## La4PtO7 (C2/m)
r²SCAN results
Pugh's ductility index (B/G): 2.23
longitudinal speed of sound: 5.16 km s⁻¹
v_t: 2.73 km s⁻¹
average speed of sound: 3.06 km s⁻¹
T_Debye: 364 K
minimum lattice thermal conductivity κ_min: 0.95 W/mK

## Mn3PS8 (R-3m)
r²SCAN+rVV10 results
Pugh's ductility index (B/G): 1.52
longitudinal speed of sound: 4.81 km s⁻¹
v_t: 2.85 km s⁻¹
average speed of sound: 3.15 km s⁻¹
T_Debye: 356 K
minimum lattice thermal conductivity κ_min: 0.84 W/mK

## perovskite Mn2CrSbO6
r²SCAN+U results
Pugh's ductility index (B/G): 2.06
longitudinal speed of sound: 7.34 km s⁻¹
v_t: 3.98 km s⁻¹
average speed of sound: 4.44 km s⁻¹
T_Debye: 601 K
minimum lattice thermal conductivity κ_min: 1.8 W/mK

## CoPt3 (R-3m)
r²SCAN results
remark: metallic, and in good metals electrons carry most of the heat
Pugh's ductility index (B/G): 2.82
longitudinal speed of sound: 4.45 km s⁻¹
v_t: 2.18 km s⁻¹
average speed of sound: 2.45 km s⁻¹
T_Debye: 300 K
minimum lattice thermal conductivity κ_min: 0.83 W/mK

## Ca3ScAg4 (P4/mmm)
r²SCAN results
remark: metallic, and in good metals electrons carry most of the heat
Pugh's ductility index (B/G): 2.51
longitudinal speed of sound: 3.74 km s⁻¹
v_t: 1.91 km s⁻¹
average speed of sound: 2.14 km s⁻¹
T_Debye: 222 K
minimum lattice thermal conductivity κ_min: 0.51 W/mK

## ScZn2Al2 (I4/mmm)
r²SCAN results
remark: metallic, and in good metals electrons carry most of the heat
Pugh's ductility index (B/G): 1.63
longitudinal speed of sound: 6.10 km s⁻¹
v_t: 3.54 km s⁻¹
average speed of sound: 3.93 km s⁻¹
T_Debye: 455 K
minimum lattice thermal conductivity κ_min: 1.1 W/mK

## half-Heusler ScNiSb (F-43m)
r²SCAN results
Pugh's ductility index (B/G): 1.52
longitudinal speed of sound: 5.64 km s⁻¹
v_t: 3.34 km s⁻¹
average speed of sound: 3.70 km s⁻¹
T_Debye: 414 K
minimum lattice thermal conductivity κ_min: 0.97 W/mK

## YFeSi2 (P2_1/m)
r²SCAN results
remark: metallic, and in good metals electrons carry most of the heat
Pugh's ductility index (B/G): 1.36
longitudinal speed of sound: 6.31 km s⁻¹
v_t: 3.84 km s⁻¹
average speed of sound: 4.24 km s⁻¹
T_Debye: 498 K
minimum lattice thermal conductivity κ_min: 1.2 W/mK

## YV2Al20 (Fd-3m)
r²SCAN results
remark: metallic, and in good metals electrons carry most of the heat
Pugh's ductility index (B/G): 1.60
longitudinal speed of sound: 7.56 km s⁻¹
v_t: 4.41 km s⁻¹
average speed of sound: 4.90 km s⁻¹
T_Debye: 576 K
minimum lattice thermal conductivity κ_min: 1.4 W/mK
experiment: Debye temperature 516 K (CeCr2Al20-type cubic, ceramic, calorimetric, heat capacity)

## BaSeS3 (Pnma)
r²SCAN+rVV10 results
Pugh's ductility index (B/G): 1.70
longitudinal speed of sound: 3.81 km s⁻¹
v_t: 2.19 km s⁻¹
average speed of sound: 2.43 km s⁻¹
T_Debye: 243 K
minimum lattice thermal conductivity κ_min: 0.51 W/mK

## Ti2MoSi2 (P4/mbm)
r²SCAN results
remark: metallic, and in good metals electrons carry most of the heat
Pugh's ductility index (B/G): 1.57
longitudinal speed of sound: 7.78 km s⁻¹
v_t: 4.57 km s⁻¹
average speed of sound: 5.06 km s⁻¹
T_Debye: 614 K
minimum lattice thermal conductivity κ_min: 1.6 W/mK

## C8H6Br2CuN2 (C2/m)
r²SCAN+rVV10 results
Pugh's ductility index (B/G): 2.27
longitudinal speed of sound: 3.58 km s⁻¹
v_t: 1.89 km s⁻¹
average speed of sound: 2.11 km s⁻¹
T_Debye: 278 K
minimum lattice thermal conductivity κ_min: 0.80 W/mK